DFT results

Q: What does r2SCAN+U give for RuCrSr2O6 [C2/m]?
A: The enthalpy of formation is -2.47 eV/atom.

As measured, SnPd2Mn (Fm-3m) has an ordered moment of 4.23 μB (for Mn, magnetic and neutron diffraction study).
Q: What does v2-sregTM give for SnPd2Mn [Fm-3m]?
A: The average DOS within approximately ±0.2 eV of the Fermi level is 0.422 states/eV per atom, the ⟨v_F⟩ is 7.079 10⁵ m/s, the near-E_F spin polarization is -14.23 % and the maximum site-projected spin moment is 3.914 μ_B.

Task: estimate the DFT-r2SCAN result for ZrHf2Mg2 [I4/mmm].
Answer: L* 82, CIE a* 3, CIELAB b* (+ yellow, − blue) 0.00 and chroma in the CIE L*a*b* colour space 3

Q: What does r2SCAN with HSE06 band edges give for O vacancy in InNbO4 [P2/c] (site 4g at 0.24 0.12 0.6) (remark: further charges may be stable)?
A: The zero-phonon energy for hole capture at a centre of charge 0 is 3.16 eV, the Franck–Condon relaxation energy on hole trapping by the 0 charge state is 1.09 eV, the mean energy of the phonons coupled to hole capture by a centre of charge 0 is 47 meV, the lower limit of the Huang-Rhys parameter for hole capture at q = 0 is 22.9, the classical activation energy for non-radiative capture of a hole by the defect with charge 0 is 0.99 eV and the free-to-bound emission peak (radiative hole capture, initial q = 0) is 2.08 eV.

Q: What does DFT-r2SCAN give for Pd6Y2Ge [P-3m1]?
A: The interband contribution to ε_2 at 0.5 eV is 45, the interband contribution to ε_2 at 0.75 eV is 35, the interband contribution to ε_2 at 1 eV is 23, the interband contribution to ε_2 at 1.25 eV is 19, the interband contribution to ε_2 at 1.5 eV is 20 and the interband contribution to ε_2 at 2 eV is 21.

Task: estimate the DFT-r2SCAN result for BeHgS2 [I-42d].
Answer: root-mean-square displacement of Hg along one axis at 298 K 0.134 Å, root-mean-square displacement of Be along one axis at 298 K 0.098 Å and root-mean-square displacement of S along one axis at 298 K 0.091 Å

Task: estimate the DFT (LDA) result for the (100) surface of Pd13Sn2 [P-1] (9.0 Å film).
Answer: average DOS within approximately ±0.2 eV of the Fermi level 1.115 states/eV per atom

Q: What does HSE06 + spin-orbit coupling give for holes in LiMgVO4 [Cmcm]?
A: The 300 K Seebeck coefficient when doped to 1e+18 carriers per cubic centimeter is 599 uV/K, the 300 K Seebeck coefficient when doped to 1e+19 carriers per cubic centimeter is 402 uV/K, the 300 K Seebeck coefficient when doped to 1e+20 carriers per cubic centimeter is 217 uV/K and the 300 K Seebeck coefficient when doped to 1e+21 carriers per cubic centimeter is 96 uV/K.

Task: estimate the r2SCAN and r2SCAN+rVV10 result for P2TeS6 [R3].
Answer: largest linear electro-optic coefficient 5.70 pm/V, (n³r)_max 129 pm/V and maximum electro-optic figure of merit n³r/ε (ε along the field) 7.22 pm/V

Q: What does DFT-r2SCAN give for AuPdNiTi [I-4m2]?
A: The maximum ρλ over the transport axes is 16.4 ×10⁻¹⁶ Ω m².

Task: estimate the r2SCAN+rVV10 result for matlockite-type BaIF [P4/nmm].
Answer: splitting of the top two valence bands 0.00 eV

Task: estimate the DFT-r2SCAN result for a (110) slab of AlIrRuTi (approximately 11 Å thick, with In on the outermost Al sites).
Answer: calculated bandgap 0.00 eV

Task: estimate the DFT-r2SCAN result for Au3O4 [P21/c].
Answer: V/N 14.0 Å³/atom

Q: What does r2SCAN+rVV10 shifted to the HSE06 gap give for C6H10Cu2N20 [P21/c]?
A: The calculated absorption threshold measured from the band-gap energy is 0.00 eV, the direct absorption edge (α = 10 μm⁻¹) is 2.98 eV, the 589 nm absorption coefficient due to k-conserving transitions is 0.00 per μm and the ideal PCE at 0.5 μm absorber thickness (direct transitions only) is 9.4 %.

Q: What does DFT-r2SCAN give for the Er3Si5/Si(100) metal-semiconductor junction, with segregated Ir?
A: The γ_int is 0.42 J m-2.

Task: estimate the DFT (LDA) result for CoMn3 [Pm-3m] (remark: doubtful).
Answer: elastic stiffness c44 245.6 GPa, ν (Hill average) 0.283, longitudinal wave velocity of the polycrystalline aggregate 7.735 km/s, transverse wave speed c_T in a polycrystalline solid 4.258 km/s and Debye temperature from elastic constants 657.1 K

Q: What does DFT-HSE06 give for the (10-10) face of ScLa2 [R32] (slab thickness = 3.6 Å)?
A: The average DOS within approximately ±0.2 eV of the Fermi level is 1.696 states/eV per atom.

Task: estimate the DFT-HSE06 result for Rh6Ca2B [Fm-3m].
Answer: average DOS within approximately ±0.4 eV of the Fermi level 0.525 states/eV per atom

Task: estimate the r2SCAN+rVV10 result for BaGdCl5 [C2/c].
Answer: mean Bader atomic volume of barium 25.9 Å^3, mean Bader atomic volume of gadolinium 15.8 Å^3 and mean Bader atomic volume of chlorine 27.5 Å^3

Task: estimate the DFT-r2SCAN result for Na2HPO4 [P21/c].
Answer: C11 63.7 GPa, C12 40.1 GPa, C13 27.8 GPa, C22 95.4 GPa, C23 34.0 GPa and C33 92.2 GPa

Task: estimate the DFT-r2SCAN result for the (001) face of SnMnSr [P4/nmm].
Answer: specific surface energy 0.39 J m-2

Q: What does DFT-r2SCAN give for Rb5F6 [C2/m]?
A: The plasma frequency ω_p is 0.77 eV, the r.m.s. Fermi speed is 0.61 ×10⁵ m/s, the electrical resistivity times electron MFP is 64.4 ×10⁻¹⁶ Ω m², the ω_p,min is 0.11 eV, the highest plasma frequency ω_p in any direction is 1.33 eV and the ρλ product along the best axis is 22.6 ×10⁻¹⁶ Ω m².

Task: estimate the DFT-PBEsol result for Be2SSe [P-4m2] (at 1.5 GPa).
Answer: frequency of the lowest Γ-point optical mode (negative values denote imaginary frequencies) 179.5 1/cm

Q: What does r2SCAN+rVV10 give for a cubic RbI(100)/c-BN(100) junction?
A: The W_sep is 0.33 J m-2, the smallest cross-interface atomic separation is 2.85 Å and the interface dipole (ID) is -1.03 eV.